Compound	Symmetry	Theory	Remark	Result	experiment
BaSrRhP	Amm2	r2SCAN+rVV10	-	Re εr at 633 nm wavelength 11; imaginary part of the dielectric constant at a wavelength of 633 nm 21	-
PaLiNaBr6	P-31c	r2SCAN+rVV10	-	atomic volume 30.4 A^3/atom	-
Al5AgTe8	P-42m	r2SCAN+rVV10	without LO-TO splitting	maximum zone-center phonon frequency (no LO-TO splitting) 366 1/cm	-
AsS2	P-1	r2SCAN+rVV10 and r2SCAN	-	strongest IR peak position 228 1/cm; integrated molar absorption coefficient of the strongest IR band 410 km/mol; combined IR intensity of all vibrational modes 1188 km/mol; highest polar longitudinal optical phonon frequency 398 1/cm	-
Al4In2Se5S	Cm	r2SCAN+D3(BJ)	-	atomic volume 26.1 A^3/atom	-
film of cubic indium arsenide (110) on tetragonal InGaAs2(100) [zincblende (110)]	-	r2SCAN+rVV10 with HSE06 band edges	not checked against measurements	valence band offset ΔEv (positive if lower in InGaAs2) -0.06 eV; conduction band offset ΔEc (positive if lower in InGaAs2) -0.33 eV	-
Ni4BaO8	R-3m	r2SCAN+U	-	specific heat c at T = 300 K 0.465 J/(g K)	-
MoBiS	C2/m	r2SCAN+rVV10	-	imaginary part of the dielectric constant due to interband transitions at 3 eV 18; imaginary part of the dielectric constant due to interband transitions at 5 eV 11	-
MnO2 (manganese dioxide)	P-31m	r2SCAN+U	-	atomic volume 9.0 A^3/atom	MnO2 (P42/mnm): volume = 9.26 Å³/atom (diffraction)
Co2Gd2I	P-6m2	r²SCAN	-	product of resistivity and electron mean free path along the least favourable axis 128 ×10⁻¹⁶ Ω m²	-
orthorhombic BaAg2(011)/cubic iridium(111) junction	-	r2SCAN+rVV10	-	interface separation energy 2.41 J/m2; shortest interatomic distance across the interface 2.71 Å; contact potential difference Φ(BaAg2) − Φ(Ir) -3.28 eV	-
Nb13W3	Amm2	vdW-DF2	-	density of states N(E) averaged over approximately EF ± 0.4 eV 1.195 states/eV per atom	-
Cu5Sc6Si	Cmmm	r²SCAN	-	volume-normalized absorption cross section of a small nanosphere in water (400–700 nm) 21 μm²/μm³; volume-normalized absorption cross section of a small nanosphere in water (700–1350 nm) 9.4 μm²/μm³	-
GaPt2Ca2	C2/c	r²SCAN	-	abs(CQ) for Ga 22.0 MHz; highest nuclear quadrupole resonance frequency of gallium 11.2 MHz	-
Co8FeHf3	R3m	r²SCAN	-	Fe atomic magnetic moment μ(Fe) 3.13 μ_B	-
Co4Mn2GeP	P4/mmm	r²SCAN	-	magnetic moment per atom 1.38 μ_B/atom	-